{"compound": "hexagonal Y2Mn12P7", "space_group": "#174", "method": "DFT (r2SCAN)", "N(EF) [per eV per atom]": 0.53}
{"compound": "Fe2O3", "space_group": "Pna21", "method": "r2SCAN+U", "dE_g/dP [meV/GPa]": -5.8, "calculated hydrostatic deformation potential of the gap (dE_g/dlnV) [eV]": 1.08, "calculated aV (lowest direct gap) [eV]": 0.65, "fractional change in magnetic moment per fractional change in volume": 0.12, "incompressibility K [GPa]": 185, "expt.": "Fe2O3 (epsilon, orthorhombic, Pna21): bulk modulus 173 GPa (nanostructure, synchrotron powder XRD in diamond anvil cell)"}
{"compound": "Ca5Ta4O15", "space_group": "P-3c1", "system": "(0001) surface", "method": "DFT (r2SCAN)", "E_surf [J m⁻²]": 0.8}
{"compound": "Ba4YMn3O12", "space_group": "R-3m", "system": "at 600 K", "method": "r2SCAN+U", "κph ∥ a [W/mK]": 1.1, "phonon thermal conductivity along b [W/mK]": 1.1, "κL,c [W/mK]": 1.4}
{"compound": "Sr2Ag2Sn3", "space_group": "Cmcm", "method": "DFT (r2SCAN)", "electronic density of states N(EF) with SO coupling [per eV per atom]": 0.36}
{"compound": "rhombohedral Li2(BH4)(NH2)", "space_group": "#148", "method": "DFT (r2SCAN)", "strongest infrared line wavenumber [1/cm]": 2418, "highest infrared intensity among the vibrational modes [km/mol]": 379, "summed IR intensity ΣI_IR [km/mol]": 2831, "highest LO frequency of the IR-active modes [1/cm]": 3490}
{"compound": "tetragonal Ca8ZnCo3Si8O28", "space_group": "#81", "method": "r2SCAN+U", "⟨V_Bader⟩(Ca) [Å3]": 12.5, "⟨V_Bader⟩(Zn) [Å3]": 10.0, "⟨V_Bader⟩(Co) [Å3]": 10.7, "⟨V_Bader⟩(Si) [Å3]": 2.9, "⟨V_Bader⟩(O) [Å3]": 16.0}
{"compound": "monoclinic AgMn3O8", "space_group": "#12", "system": "at 600 K", "method": "r2SCAN+U", "frequency below which phonons contribute 50% of κL in 100 nm grains [1/cm]": 69, "frequency below which phonons contribute 90% of κL in 100 nm grains [1/cm]": 240}
{"compound": "hexagonal YFe6Si6", "space_group": "#191", "method": "DFT (r2SCAN)", "4d-projected electron count per Y site in the occupied bands": 2.7, "yttrium 4d band centre (filled states only, Fermi level at zero) [eV]": -3.64, "3d-projected electron count per Fe site in the occupied bands": 6.9, "iron 3d band centre (filled states only, Fermi level at zero) [eV]": -2.92, "3p-projected electron count per Si site in the occupied bands": 2.9, "silicon 3p band centre (filled states only, Fermi level at zero) [eV]": -4.30}
{"compound": "Hg5O4Cl2", "space_group": "Ibam", "system": "(010) surface, ending in Hg over HgO2, from the bulk band edges", "method": "DFT (r2SCAN)", "VBM depth below vacuum [eV]": 6.2}
{"compound": "trigonal MgCdSeS", "space_group": "#156", "method": "r2SCAN+rVV10", "spontaneous polarization [μC cm⁻²]": 51.5, "ferroelectric switching barrier (upper bound) [meV atom⁻¹]": 85.7, "polar well depth ΔE per atom (upper bound) [meV atom⁻¹]": 85.7, "upper bound on the ideal switching field [MV/cm]": 28.5, "energy difference ΔE (non-polar reference minus polar structure) [meV atom⁻¹]": 85.7}
{"compound": "PdCu3(110) on SrIn2P2(0001)", "method": "r2SCAN+rVV10 with HSE06 band edges", "remark": "this method failed a lab check: a barrier's change between two metals on one substrate", "ΦBn [eV]": 0.685, "ΦBp [eV]": 0.318}
{"compound": "Zn2Sn2Sb3P", "space_group": "C2", "system": "temperature: 600, carriers: electrons, doping: 19", "method": "phonons at Γ and the response to a field (r2SCAN+rVV10)", "static permittivity entered in the AMSET transport calculation": 17.6, "polar phonon effective energy ħω_eff [meV]": 26}
{"compound": "triclinic Ba8Al10O5(BO3)12", "space_group": "#2", "system": "K_Ba, site 2i at 0.28 0.45 0.86", "method": "r2SCAN with HSE06 band edges", "remark": "further charges may be stable", "zero-phonon line for electron capture in charge state 0 [eV]": 4.39, "lattice relaxation energy for electron capture by the 0 charge state [eV]": 1.77, "average phonon energy ⟨ħω⟩ for electron trapping at a defect of charge 0 [meV]": 79, "lower bound on the electron–phonon coupling strength (Huang–Rhys S) for electron capture at defect charge 0": 22.2, "classical barrier for nonradiative electron capture in the 0 charge state [eV]": 0.97, "vertical emission energy for radiative electron capture by the 0 state [eV]": 2.62}
{"compound": "TiVPd8", "space_group": "P4/m", "method": "MS-PBEl", "remark": "doubtful: it includes the strain energy of another functional's geometry", "ΔE_mix vs. I4/m TiPd4 and I4/m VPd4 [meV atom⁻¹]": -7.504}
{"compound": "tetragonal Sc3Mg2Cu", "space_group": "#123", "method": "DFT (r2SCAN)", "ε2^inter(0.5 eV)": 64, "ε2^inter(0.75 eV)": 42, "ε2^inter(1 eV)": 36, "ε2^inter(1.25 eV)": 22, "ε2^inter(1.5 eV)": 19, "ε2^inter(2 eV)": 13}
{"compound": "wurtzite ZnSe", "space_group": "P63mc", "system": "+3% uniaxial strain along [11-20], other dimensions held", "method": "DFT-LDA", "electron band mass [m0]": 0.09, "expt.": "unstrained ZnSe (F-43m): electron mass 0.16 m_e (zone-centre band edge, estimated for 0 K)"}
{"compound": "Pt2Cu3", "space_group": "P42/m", "method": "WC", "remark": "doubtful: it includes the strain energy of another functional's geometry", "ΔHf [eV/atom]": -0.1}
{"compound": "orthorhombic V3Mn2Al3", "space_group": "#71", "method": "DFT (r2SCAN)", "magnetic moment at the Mn site [Bohr magnetons]": 3.01}
{"compound": "orthorhombic Co3Ta2S8", "space_group": "#55", "method": "DFT (r2SCAN)", "electronic density of states N(EF) with SO coupling [per eV per atom]": 0.21, "cohesion energy calculated with SO coupling [eV/atom]": 4.80}
{"compound": "Bi3InTe6", "space_group": "R3m", "system": "holes", "method": "r2SCAN + spin-orbit coupling", "remark": "The undoped crystal's own electrons and holes change the coefficient by 10 μV/K or more up to 10¹⁹ per cm³ at 300 K, up to 10²⁰ at 600 K and up to 10²⁰ at 900 K, and the second set's often at heavier doping and lower temperature too. Those values, of which some even have their sign reversed, hang on the gap, and on giving electrons and holes the same relaxation time. r2SCAN usually makes a gap too narrow. HSE06 gives these bands a gap of 0.03 eV", "Seebeck coefficient (1e+18 cm⁻³ doping, 600 K) [μV/K]": -60, "Seebeck coefficient (1e+20 cm⁻³ doping, 600 K) [μV/K]": 129}
{"compound": "Ag2Al2TeS3", "space_group": "C2", "system": "Te on S's site, site 4c at 0.25 0.29 0.7, in the growth that favours it most", "method": "r2SCAN with HSE06 band edges", "defect formation energy at the valence band maximum (q = +2) [eV]": 0.48, "defect formation energy at the valence band maximum (q = +1) [eV]": -0.37, "defect formation energy at the valence band maximum (q = 0) [eV]": 0.14}
{"compound": "orthorhombic Y2CoRhGa", "space_group": "#44", "method": "DFT (r2SCAN)", "net magnetization [T]": 0.13, "spin polarisation P(EF) [%]": 11}
{"compound": "Sr2Rh2O7", "space_group": "Fd-3m", "method": "DFT (r2SCAN)", "volume per atom [Å3/atom]": 13}